HSE06 predicts that Tl₂Ti₂O₇ (#12) has a calculated smallest direct gap of 3.24 eV, a calculated Eg^SOC of 3.15 eV and a calculated smallest same-k valence-to-conduction gap with SOC of 3.25 eV.
PBEsol gives Mg₂Sc₂MoWO₈ (#12) (remark: not the ground state; doubtful: the cells may be in different spin or electronic states, so their differences needn't come from the stated change) a volume per atom of 11.4 Å³ per atom.
an estimate of Ce³⁺'s light (r2SCAN+U ΔSCF and a learned potential's force constants, scaled to measurement) gives chalcopyrite CaGeN₂ an estimated Eem (Ce³⁺, 5d→4f) of 2.71 eV.
PBEsol predicts that InBiS₂ (#12) has a near-Fermi-level density of states (DOS, window half-width ≈ 0.4 eV) of 0.142 states/eV per atom.
r2SCAN predicts that Sc8PtGa2 (C2/m) has a ρλ figure of merit along the worst transport axis of 40.4 ×10⁻¹⁶ Ω m².
HSE06 gives interstitial Cu in cubic BAs (F-43m) a transition level ε(+1/0) measured from the VBM of 1.79 eV and a transition level ε(+1/0) measured down from the CBM of 0.04 eV.
r2SCAN predicts that SrMg₂ZnSi (#107) has an electric field gradient Vzz at Sr of 3.47 ×10²¹ V/m², a Sr quadrupolar asymmetry parameter ηQ of 0.00, an unsigned quadrupole coupling constant (QCC) of Sr of 25.6 MHz, a highest Sr NQR frequency of 4.27 MHz, an electric field gradient Vzz at Mg of 0.89 ×10²¹ V/m² and a Mg quadrupolar asymmetry parameter ηQ of 0.54.
r2SCAN+SOC gives LaCo₃ (#59) an orbital moment μL of La for b-axis magnetisation of 0.000 Bohr magnetons.
r2SCAN predicts that LiSrCuF₆ (#149) (under uniaxial strain of +0.75% in the [11̄00] direction) has a lowest zone-center optical phonon frequency (negative if imaginary) of 85.15 cm-1.
Measurements on Cs2Hg3S4 (Ibam) find a band gap of 2.8 eV. HSE06 gives Cs₂Hg₃S₄ (#72) a calculated smallest direct gap of 2.90 eV, a calculated Eg^SOC of 2.89 eV and a calculated smallest same-k valence-to-conduction gap with SOC of 2.89 eV.
a fit to the RPA's screening (on r2SCAN's bands) predicts that NaMgBr₂Cl (#62) has a screening parameter of 1.22 Å⁻¹.
r2SCAN gives ScWIr₆ (#123) a shear elastic modulus of 201 GPa, a modulus of elasticity in tension of 499 GPa, a transverse contraction ratio of 0.24, a D_calc of 19.5 g/cm³, a bulk modulus B of 317 GPa and a universal anisotropic index of 0.42.
MACE-MPA-0 (machine-learned potential) predicts that Hf₂ZrNbN₄ (#156) has a lowest zone-center optical phonon frequency (negative if imaginary) of 94.97 cm-1.
PBEsol gives ScPt₆Ag (#123) (ε_biax = +0.8% in the (001) plane) a near-Fermi-level density of states (DOS, window half-width ≈ 0.2 eV) of 0.945 states/eV per atom, a strain energy Es of 1.752 meV atom⁻¹ and an average in-plane normal stress (+ tensile, − compressive) of 2.214 GPa.
r2SCAN+SOC predicts that Fe3Pd4Au (Pmma) has a spin magnetisation of 1.11 T.
r2SCAN predicts that Sr₂Ag₇Al₃ (#10) has a ⟨q_Bader⟩(Sr) of 1.40 e, a ⟨q_Bader⟩(Ag) of -0.70 e and a ⟨q_Bader⟩(Al) of 0.69 e.